DFT results

formula	space group	system	method	remark	result	experiment
WOF4	C2/c	-	r2SCAN+rVV10	-	density 5.386 g/cm³; mean distance to the nearest neighbour 1.802 Å; lattice constant a 18.30 Å; lattice constant b 5.580 Å; lattice constant c 14.59 Å; β of the conventional cell 114.0 °	WOF4 (monoclinic, C2/m): density = 5.07 g/cm³ (298 K)
tetragonal Ti$_{2}$CoIr$_{2}$CuIn$_{2}$	P$\bar{4}$m2	-	r2SCAN	-	quadrupole coupling size (Co) 1.46 MHz; highest NQR line (Co) 0.314 MHz; field gradient Vzz (Cu) -0.16 ×10²¹ V/m²; field gradient's asymmetry (Cu) 0.00; quadrupole coupling size (Cu) 0.849 MHz; highest NQR line (Cu) 0.425 MHz	-
monoclinic Y$_{3}$Ni$_{2}$Sn$_{4}$	C2/m	119Sn Mössbauer effect	r2SCAN	-	mean isomer shift against CaSnO3 or SnO2 1.80 mm/s	-
trigonal ordered Ba$_{0.5}$Ca$_{0.5}$Fe$_{2}$O$_{4}$	P$\bar{3}$1m	-	PBEsol+U	-	highest polar longitudinal frequency 809 cm-1	-
low quartz (SiO$_{2}$)	-	N-C pair (N$_{O}$–C$_{O}$)	HSE06	C_O–N_O(+3) may not be converged; the host may rearrange around C_O–N_O(+3)	transition level above valence band (+3/+1) 1.10 eV; transition level below conduction band (+3/+1) 6.68 eV	-
Ag2BeSnSe4	I-4	neutral Se vacancy, Se-rich	r2SCAN+rVV10	-	unrelaxed formation energy 3.04 eV; change of net moment 0.0 μB	-
orthorhombic Mg$_{3}$IrAg	Cmcm	-	r2SCAN	-	states at the Fermi level per eV per atom of its element (Ir 5d) 0.51; states at the Fermi level per eV per atom of its element (Ag 4d) 0.041	-
Ga5P2Sb3	I-4m2	-	LDA	doubtful: the gap is so narrow that the bands may be crossed or inverted	computed smallest direct gap 0.089 eV	GaP0.40Sb0.60 (alloy, zinc blende, F-43m): band gap = 1.04 eV (film, 300 K, spectroscopic ellipsometry)
amorphous Co$_{0.82}$B$_{0.12}$Ta$_{0.06}$	-	-	r2SCAN	a learned potential made the glass	density 9.43 g/cm³	-
trigonal ordered TlGaS$_{1.5}$Te$_{0.5}$	P3m1	1 GPa	r2SCAN+D3(BJ)	-	lowest optical phonon at the zone centre (negative if imaginary) 20.30 cm⁻¹	-
rhombohedral ordered Cd$_{0.75}$Zn$_{0.25}$Se	R3m	-	r2SCAN	-	lowest optical phonon at the zone centre (negative if imaginary) 28.16 cm⁻¹	-
Lu5Y11O24	P1	-	r2SCAN	-	electronic permittivity 3.79; ionic permittivity 9.01; refractive index 1.95; birefringence 0.003; reflectance below the gap 0.103; electronic polarisability 67.1 Å³ per formula unit	-
tetragonal ZrGeO$_{4}$	P4/nbm	-	HSE06	-	lattice constant a 5.119 Å; lattice constant c 4.691 Å; density 6.157 g/cm³; mean distance to the nearest neighbour 1.849 Å; shortest distance from Zr to its first shell of neighbours 2.203 Å; longest distance from Zr to its first shell of neighbours 2.203 Å	-
NbP(001) deposited on Ta$_{4}$N$_{5}$(001)	-	-	r2SCAN+rVV10	-	shortest distance across 2.26 Å	-
CuLuS2	R-3m	-	vdW-DF2	-	volume 20.5 Å³ per atom	CuLuS2 (Pnma): volume = 20.06 Å³/atom (diffraction)
zinc-blende MgTe	-	-	r2SCAN	-	computed band gap 3.11 eV	band gap = 3.4 eV (zincblende, direct, low temperature)
trigonal Ta$_{3}$Cr$_{8}$Al	P3m1	-	r2SCAN	metallic, and in good metals electrons carry most of the heat	bulk over shear modulus 2.64; longitudinal sound speed 6.01 km/s; transverse sound speed 3.01 km/s; mean sound speed 3.38 km/s; Debye temperature 424 K; minimum lattice thermal conductivity 1.2 W/(m K)	-
tetragonal Cr$_{5}$Rh	P4/mmm	-	r2SCAN	-	formation energy 0.03 eV per atom	-
MoTe2 on MoSeTe	-	-	r2SCAN+rVV10	-	binding energy 17.13 meV/Å²; spacing 3.919 Å; interface dipole 0.044 eV	-
TiCoGe	Pnma	-	optPBE-vdW	-	density of states within about 0.4 eV of the Fermi level 0.765 states/eV per atom	-
monoclinic RbCo(SO$_{4}$)$_{2}$	C2/m	-	HSE06	-	sizes of the largest moments within atomic spheres (Co) 3.16 μB	-
monoclinic Tl$_{3}$Cd$_{2}$PaSe$_{6}$	C2/m	-	r2SCAN+rVV10	-	energy above hull 0.0 meV/atom; cohesive energy 3.61 eV/atom; density 7.80 g/cm³; formation energy with spin-orbit coupling -0.853 eV/atom	-
trigonal BaYPd$_{2}$As$_{2}$(01$\bar{1}$2) slab	P$\bar{3}$m1	Pd termination above As	r2SCAN	-	tensile surface stress averaged over directions 0.7 N/m	-
monoclinic WRuB	C2/m	-	r2SCAN	-	shear modulus 137 GPa; Young's modulus 362 GPa; Poisson ratio 0.32; density 14.2 g/cm³; hydrostatic bulk modulus 334 GPa; universal anisotropy index 1.2	-